First-principles data

Compound, Space group, System, measured, Method, Remark, Result
rhombohedral lanthanum oxyfluoride, R-3m, vanadium replacing La, -, r2SCAN with HSE06 band edges, -, "zero-phonon transition energy for electron capture by the q = +2 defect 3.07 eV; Franck-Condon shift d_FC for capture of an electron by a center of charge +2 1.36 eV; mean phonon energy ħω for electron capture at q = +2 78 meV; HR factor S, lower limit (e⁻ capture, charge state +2) 17.4; luminescence band maximum for radiative capture of an electron by the defect with charge +2 1.71 eV"
orthorhombic Hg3MoN4, Pmn21, -, -, GGA-PBEsol, -, frequency of the lowest Γ-point optical mode (negative values denote imaginary frequencies) 15.24 1/cm
"I-42d AgInS2(110) on I-42d AgGaSe2(110), fit 2", -, -, -, r2SCAN+rVV10, not checked against measurements, valence band discontinuity ΔE_v (positive if higher in AgInS2) -0.24 eV; conduction band discontinuity ΔE_c (positive if higher in AgInS2) -0.27 eV
YMnW2O8, P1, -, -, r2SCAN+U, -, yttrium electric field gradient (V_zz) 7.02 ×10²¹ V/m²; η of the EFG at Y 0.26; manganese electric field gradient (V_zz) 5.85 ×10²¹ V/m²; η of the EFG at Mn 0.93; abs(C_Q) for Mn 46.7 MHz; frequency of the uppermost Mn NQR line 12.5 MHz
rhombohedral Ag3SSe3V, R3m, -, -, r2SCAN+rVV10 and r2SCAN, -, highest longitudinal piezoelectric constant e 0.11 C m⁻²; maximum longitudinal piezoelectric coefficient d_33* 11.8 pC/N; highest shear-mode piezoelectric charge coefficient 20.3 pC/N; unsigned hydrostatic piezo coefficient d_h 1.7 pC/N; maximum g_33 over all directions 197 mV m/N; square of the maximum thickness-mode electromechanical coupling factor 0.7 %
orthorhombic Au6InMg5, Immm, -, -, r²SCAN, -, worst-axis ρ_0λ 13.9 ×10⁻¹⁶ Ω m²
tetragonal Ni8Ti3Zr5, I4/mmm, -, -, GGA-PBEsol, -, formation energy -0.34 eV atom⁻¹
orthorhombic Ca3GeO, Imma, -, Ca3GeO (Pm-3m): volume 21.14 Å³/atom (diffraction), r2SCAN0, -, volume 20.8 Å³/atom
monoclinic Li2Rb2Se4Th, C2/m, -, -, r2SCAN+rVV10, -, "m_h* (∥ a) 1.4 mₑ; m*_h,b 2.5 mₑ; hole effective mass perpendicular to the ab plane 29 mₑ"
trigonal Al2HfO9Sr3, P-3m1, -, -, r²SCAN, "metallic, and in good metals electrons carry most of the heat", "K/μ 1.93; longitudinal wave speed c_L 6.83 km/s; transverse elastic wave velocity v_t 3.78 km/s; average speed of sound 4.21 km/s; Debye temperature 549 K; κ_ph,min 1.5 W m-1 K-1"
tetragonal HfO6RuSr2, I4/m, -, -, HSE, -, theoretical E_g 0.77 eV
monoclinic LaLi2PuSe4, P2/m, -, -, r2SCAN+rVV10, -, magnetization M 0.00 Bohr magnetons per atom
SnSbSe, R-3m, -, -, r2SCAN+rVV10, -, elastic constant C11 81.6 GPa; elastic constant C12 30.4 GPa; elastic constant C13 14.5 GPa; elastic constant C33 30.3 GPa; elastic constant C44 11.8 GPa; elastic constant C14 2.3 GPa
trigonal thulium oxyselenide (Tm2O2Se), P-3m1, in the Tm2O2S lattice, -, SCAN+rVV10, -, magnetization M 0.80 Bohr magnetons per atom
BaMg2Zn4Al, R-3m, -, -, r²SCAN, -, λ_dip (reflectance) 410 nm; reflectance at the dip minimum 67 %
orthorhombic Cr2Mn10Y, Cmcm, -, -, r²SCAN, -, Fermi-level DOS projected onto Y 4d orbitals (per eV per Y atom) 0.60; Fermi-level DOS projected onto Cr 3d orbitals (per eV per Cr atom) 0.48; Fermi-level DOS projected onto Mn 3d orbitals (per eV per Mn atom) 0.45
monoclinic zinc thioaluminate (ZnAl2S4), Pm, -, "ZnAl2S4 (wurtzite, P63mc): density 2.65 g/cm³", r²SCAN, -, energy above the convex hull 65 meV atom⁻¹; cohesive energy per atom 4.06 eV atom⁻¹; density ρ 2.81 g cm⁻³
Sc2Te0.75Se2.25, Fddd, randomly mixed alloy, -, r2SCAN+rVV10, -, volume 25.3 Å³/atom
trigonal BTGS (Ba3Ga3TaSi2O14), P321, temperature: 600 K, -, r²SCAN, -, third-order anharmonic force in classically sampled thermal configurations as a percent of the harmonic force 22; percent 4-phonon contribution to τ⁻¹ of heat-carrying phonons 15; Wigner coherence term as a percentage of total κ_L 32
orthorhombic chromium tetraboride (CrB4), Pnnm, -, "density 4.25 g/cm³ (theoretical density), bulk modulus 232 GPa", r²SCAN, -, shear modulus μ 281 GPa; E 632 GPa; Poisson ratio 0.13; density ρ 4.34 g cm⁻³; B 275 GPa; elastic anisotropy index Aᵁ 0.22
hexagonal GeNb2V3, P63/mmc, -, -, r²SCAN, -, mean Bader atomic volume of niobium 16.6 Å^3; mean Bader atomic volume of vanadium 12.8 Å^3; mean Bader atomic volume of germanium 18.2 Å^3
hexagonal NiSn2Ti6, P-62m, -, -, r²SCAN, -, electron occupation of the 3d subshell per titanium atom 2.9; occupied Ti 3d band center relative to the Fermi level -1.40 eV; electron occupation of the 3d subshell per nickel atom 8.7; occupied Ni 3d band center relative to the Fermi level -2.92 eV; electron occupation of the 5s subshell per tin atom 1.4; occupied Sn 5s band center relative to the Fermi level -8.05 eV
orthorhombic CHf2N2Nb, Imm2, -, -, r²SCAN, -, volume 11.6 Å³/atom
tetragonal La3N5Se2Ta2, I4/mmm, -, -, r2SCAN with spin–orbit coupling, "The undoped crystal's own electrons and holes change the coefficient by 10 μV/K or more up to 10¹⁹ per cm³ at 600 K and up to 10²⁰ at 900 K, and the second set's often at heavier doping and lower temperature too. Those values, of which some even have their sign reversed, hang on the gap, and on giving electrons and holes the same relaxation time. r2SCAN usually makes a gap too narrow. HSE06 gives these bands a gap of 0.72 eV", carrier concentration n = p in the undoped material at 300 K 1.9e+16 cm^-3; carrier concentration n = p in the undoped material at 600 K 1.3e+18 cm^-3; carrier concentration n = p in the undoped material at 900 K 7.7e+18 cm^-3
tetragonal Li7MnN4, P42/nmc, -, -, HSE, -, theoretical E_g 2.37 eV
tetragonal I2O, I41/amd, -, -, r2SCAN+D3(BJ), -, frequency of the lowest Γ-point optical mode (negative values denote imaginary frequencies) -42.45 1/cm
BaBAsS4, Pnma, at 600 K, -, r2SCAN+rVV10, -, lattice heat conductivity 0.91 W m-1 K-1; phonon thermal conductivity of the isotopically pure crystal 0.91 W m-1 K-1; lattice thermal conductivity at a grain size of 100 nm 0.81 W m-1 K-1; thermal diffusivity α (lattice only) 0.57 mm²/s; constant-volume heat capacity 1.59 MJ/(m³ K); specific-heat-weighted anharmonic phonon linewidth in percent of frequency 6.2
HfTa5N6, P-3m1, "C substituting for N (site 3 of 3), 1 in 24", -, HSE, -, substitutional energy 1.20 eV
monoclinic C16H14ClNO, P21, -, -, HSE, -, theoretical E_g 5.01 eV
trigonal Mg4S7SeZn4, P3m1, -, -, GGA-PBEsol, -, frequency of the lowest Γ-point optical mode (negative values denote imaginary frequencies) 24.56 1/cm; ⟨ε_∞⟩ 5.176; directionally averaged lattice thermal conductivity κ_L at 300 K 9.480 W m-1 K-1; phonon thermal conductivity κ_ph in the plane normal to c at 300 K 11.57 W m-1 K-1; c-axis lattice thermal conductivity at 300 K 5.301 W m-1 K-1; average lattice thermal conductivity of the isotopically pure crystal at 300 K 9.882 W m-1 K-1
cubic samarium dihydride, -, -, -, r²SCAN, -, Fermi-level DOS projected onto Sm 5d orbitals (per eV per Sm atom) 0.65; Fermi-level DOS projected onto H 1s orbitals (per eV per H atom) 0.005
Rb2Tl2RhO6, C2/m, -, -, r²SCAN, -, N(E_F) with SOC 0.30 per eV per atom